Experimental results

C5H5O6N9 (P-1, 50 atoms per cell, 107 K, diffraction) was studied experimentally, and its unit-cell volume equals 529 Å³.
As measured, C8H2ClIN2S2Se2 (Pc, 36 atoms per cell, 293 K, diffraction) is found to have a unit-cell volume of 630 Å³.
As measured, SrTl (B2, Pm-3m, Z = 1) is found to have a unit-cell volume of 66 Å³.
TaB (Cmcm, Z = 4, diffraction) was studied experimentally, and its unit-cell volume equals 90 Å³.
HoTe3 (Cmcm, 16 atoms per cell, single crystal, single-crystal XRD) was studied experimentally, and its unit-cell volume equals 470 Å³.
BaBi4Ti4O15 (Aurivillius, tetragonal, I4/mmm, 48 atoms per cell) was studied experimentally, and its unit-cell volume equals 624 Å³.
BaMnBiF (P4/nmm, Z = 2, powder X-ray diffraction) was studied experimentally, and its unit-cell volume equals 204 Å³.
NaMg3Al6(BO3)3Si6O18(OH)4 (dravite, R3m, hexagonal axes, Z = 3) was studied experimentally, and its unit-cell volume equals 1580 Å³.